- C15 Mo2Zr (Fd-3m, No. 227): the RPA on formation and cohesion (on r²SCAN's orbitals) cohesive energy by the RPA 6.34 eV per atom
- sodium aluminum carbonate hydroxide (Imma, No. 74): the RPA on formation and cohesion (on r²SCAN's orbitals) cohesive energy by the RPA 4.82 eV per atom, formation energy by the RPA -2.00 eV per atom [expt.: formation enthalpy -1963 kJ/mol (powder, 298 K, HCl solution calorimetry)]
- AlNaSi2O6 jadeite: the RPA on formation and cohesion (on r²SCAN's orbitals) cohesive energy by the RPA 5.86 eV per atom, formation energy by the RPA -3.07 eV per atom [expt.: formation enthalpy -3030 kJ/mol (powder, 298.15 K, evaluated HF and molten-salt solution calorimetry)]
- FeCo6 intermetallic (C2/m, No. 12): the RPA on formation and cohesion (on r²SCAN's orbitals) cohesive energy by the RPA 4.23 eV per atom